{"compound": "Ca3Tl2Cd", "space_group": "P-3m1, trigonal", "method": "GGA-PBEsol", "mean linear thermal expansion coefficient at 300 K [10⁻⁶/K]": 19.97, "mean Grüneisen parameter at 300 K": 1.497, "heat capacity at constant pressure at 300 K [J/(mol K)]": 152.10, "entropy at 298.15 K [J/(mol K)]": 282.12}
{"compound": "bcc W", "experiment": "linear thermal expansion coefficient = 4.5 10⁻⁶/K (298 K, CRC Handbook value), Grüneisen parameter = 1.62 (bcc, 298 K, from expansion, compressibility and heat capacity), heat capacity = 23.9 J/(mol K) (bcc, 293 K), standard entropy = 32.76 J/(mol K) (bcc, 298 K)", "method": "GGA-PBEsol", "mean linear thermal expansion coefficient at 300 K [10⁻⁶/K]": 4.343, "mean Grüneisen parameter at 300 K": 1.681, "heat capacity at constant pressure at 300 K [J/(mol K)]": 24.18, "entropy at 298.15 K [J/(mol K)]": 32.70}